[r²SCAN] LiCu2Mg2Be2Al3S10 (P2_1): bulk modulus B_0 = 74 GPa
[r²SCAN+rVV10] C2H4BrN3 (P2_1/c): bulk modulus B_0 = 16 GPa
[r²SCAN] Y2IrGa2 (C2/m): bulk modulus B_0 = 94 GPa
[BEEF-vdW] Y2CI2 (P-3m1): bulk modulus B_0 = 28 GPa
[r²SCAN] hexagonal Li3P: bulk modulus B_0 = 41 GPa; vs experimental value: bulk modulus = 30 GPa (hexagonal Na3As-type, powder, 300 K, XRD pressure-volume data)
[r²SCAN] Ce3CoC4 (P-1): bulk modulus B_0 = 87 GPa
[r²SCAN] Sc2HfNi4Ge2Si2 (Immm): bulk modulus B_0 = 156 GPa
[r²SCAN] SrPtIn2 (Cmcm): bulk modulus B_0 = 60 GPa